formula; space group; system; functional; result; lab value
ZnMg4S2Te3; Imm2; -; MACE-MPA-0 (machine-learned potential); K_0 43 GPa; -
Ga2Au9La3; Immm; -; r²SCAN; "La 5d electron count per atom (filled states) 2.1; occupied La 5d band center relative to the Fermi level -2.90 eV; La 4f electron count per atom (filled states) 0.2; occupied La 4f band center relative to the Fermi level -2.30 eV; Au 5d electron count per atom (filled states) 9.6; occupied Au 5d band center relative to the Fermi level -4.71 eV"; -
Ba3Cr2WO9; P63/mmc; at 300 K; r2SCAN+U; "intragrain lattice thermal conductivity along a for a grain size of 100 nm 3.9 W m-1 K-1; intragrain lattice thermal conductivity along b for a grain size of 100 nm 3.9 W m-1 K-1; κ_L along c in a single 100 nm grain 4.2 W m-1 K-1"; -
SiCl3; R-3; +0.75% shear strain between [1-100] and [11-20]; TASK; computed direct gap E_g,dir 6.648 eV; -
Al2Cu2TeS3; C2; -; r²SCAN; "per cent change in a-axis length for a unit-cell volume change of 1 per cent 0.30; relative change in lattice constant b (%) for a volume expansion of 1% 0.33; relative change in cell parameter c (%) for a relative volume change of 1% 0.38"; -
MnC4H4O4·4H2O; P-1; -; r2SCAN+U+rVV10; "average Bader volume of Mn 10.0 Å³; average Bader volume of H 3.0 Å³; average Bader volume of C 6.6 Å³; average Bader volume of O 16.4 Å³"; -
Sn3Sc5; P63/mcm; -; B3LYP; cell volume per atom 23.9 Å3/atom; volume 22.85 Å³/atom (diffraction)
CrFeSr2AsO3; P4/nmm; -; r²SCAN; VB1–VB2 splitting in the spin channel of the VBM 0.70 eV; -
Tl2PbPo2; R-3m; -; r2SCAN+rVV10; "main component V_zz of the EFG tensor at Tl 1.34 ×10²¹ V/m²; quadrupole asymmetry parameter for thallium 0.37; main component V_zz of the EFG tensor at Pb -0.56 ×10²¹ V/m²; quadrupole asymmetry parameter for lead 0.75; main component V_zz of the EFG tensor at Po -13.7 ×10²¹ V/m²; quadrupole asymmetry parameter for polonium 0.04"; -
InNaSe2; R-3m; -; PBEsol; cell volume per atom 23.8 Å3/atom; volume 23.79 Å³/atom (diffraction)
bcc Ba; -; -; PBEsol; K_0 9 GPa; bulk modulus 10.3 GPa (bcc, 298 K, annealed)
Zr3SiO8; I-42m; -; r²SCAN; "stiffness coefficient c11 366 GPa; stiffness coefficient c12 230 GPa; stiffness coefficient c13 131 GPa; stiffness coefficient c33 352 GPa; stiffness coefficient c44 7.1 GPa; stiffness coefficient c66 109 GPa"; -
CsVP2O7; P21/c; -; HSE06; computed minimum direct band gap 3.03 eV; -
FeMn4V5; P4/mmm; -; r²SCAN; "modulus of rigidity 83.1 GPa; Young modulus 194 GPa; Poisson ratio 0.16; density 6.64 g/cc; bulk modulus 96.3 GPa; Ranganathan–Ostoja-Starzewski anisotropy index 0.01"; -
Sc6Zn2CN; Fm-3m; -; r²SCAN; "N 2p electron count per atom (filled states) 4.3; occupied N 2p band center relative to the Fermi level -4.11 eV"; -
AuLa3N; Pnma; -; r²SCAN; "density 8.11 g/cc; energy above the convex hull of competing phases -34 meV/atom; atomisation energy per atom 5.03 eV/atom; DOS at the Fermi level 0.56 per eV per atom"; -